DFT results

tetragonal La₃CuN₃ (P4/mmm) / DFT-r2SCAN / B_0 121 GPa
tetragonal La₂PdCu₃Al₄ (P4̄m2) / DFT-r2SCAN / B_0 90 GPa
orthorhombic Sc₃Zr (Imm2) / DFT-r2SCAN / B_0 65 GPa
Sc3PdAl3Sn2 (P-62m) / DFT-r2SCAN / B_0 93 GPa
ullmannite-type PdSbTe / DFT-r2SCAN / B_0 85 GPa
tetragonal Ca₂YAu₂ (P4/mbm) / DFT-r2SCAN / B_0 55 GPa
LaTiPO (P4/nmm) / DFT-r2SCAN / B_0 89 GPa
trigonal BaMgZn₂Si₂ (P3̄m1) / DFT-r2SCAN / B_0 58 GPa
triclinic CuAl₂Si₂As₅ (P1) / DFT-r2SCAN / B_0 80 GPa
orthorhombic AlAsO₄ (C222₁) / DFT-r2SCAN / B_0 15 GPa [experiment: AlAsO4 (trigonal, P3121): bulk modulus 36 GPa]
K2NaAlAs2 (Ibam) / r2SCAN+rVV10 / B_0 27 GPa
TaIr (P4/mmm) / DFT-r2SCAN / B_0 296 GPa
cubic Ca₃SiO₅ (P4̄3m) / DFT-PBEsol / B_0 109 GPa
tetragonal ordered Zr₂In₀.₅Ga₀.₅ (P4/mcc) / DFT-r2SCAN / B_0 106 GPa
Gd2MnAl4Si2 (I4/mmm) / DFT-r2SCAN / B_0 88 GPa
rhombohedral CaLaAsS (R3m) / r2SCAN+rVV10 / B_0 62 GPa
trigonal CsRbPdSi₂ (P3m1) / DFT (LDA) / B_0 22 GPa
cubic Na₃SbTe₃ (P2₁3) / r2SCAN+rVV10 / B_0 18 GPa
rhombohedral Ga₇AlAs₇P (R3m) / DFT-PBEsol / B_0 71 GPa
TaO(AsO4) (C2) / DFT-r2SCAN / B_0 78 GPa
cubic CuCr₄S₈ (F4̄3m) / DFT-r2SCAN / B_0 70 GPa
Y6PtI10 (P-1) / r2SCAN+rVV10 / B_0 22 GPa
rhombohedral BaHf(BO₃)₂ (R3̄c) / DFT-r2SCAN / B_0 100 GPa
Zn2SnO4 (Cmmm) / DFT-r2SCAN / B_0 169 GPa [experiment: Zn2SnO4 (inverse cubic spinel, Fd-3m): bulk modulus 150 GPa (300 K, high-pressure synchrotron powder XRD)]
GaTiTaO6 (P42nm) / DFT-r2SCAN / B_0 236 GPa
zinc-blende ZnS (F4̄3m) / BEEF-vdW / B_0 66 GPa [experiment: bulk modulus 77.1 GPa]
ZrTi7N8 (Fm-3m) / DFT-r2SCAN / B_0 290 GPa
YbZn2P2 (P-3m1) / DFT-r2SCAN / B_0 78 GPa
rhombohedral SrCdO₂ (R3̄m) / DFT-PBEsol / B_0 114 GPa
monoclinic BaSr₃Au₂O₄I₂ (Cm) / DFT-PBEsol / B_0 47 GPa
trigonal Ta₂VSiC₄ (P3m1) / DFT-PBEsol / B_0 216 GPa
Ca2Au2In (P4/mbm) / DFT-r2SCAN / B_0 56 GPa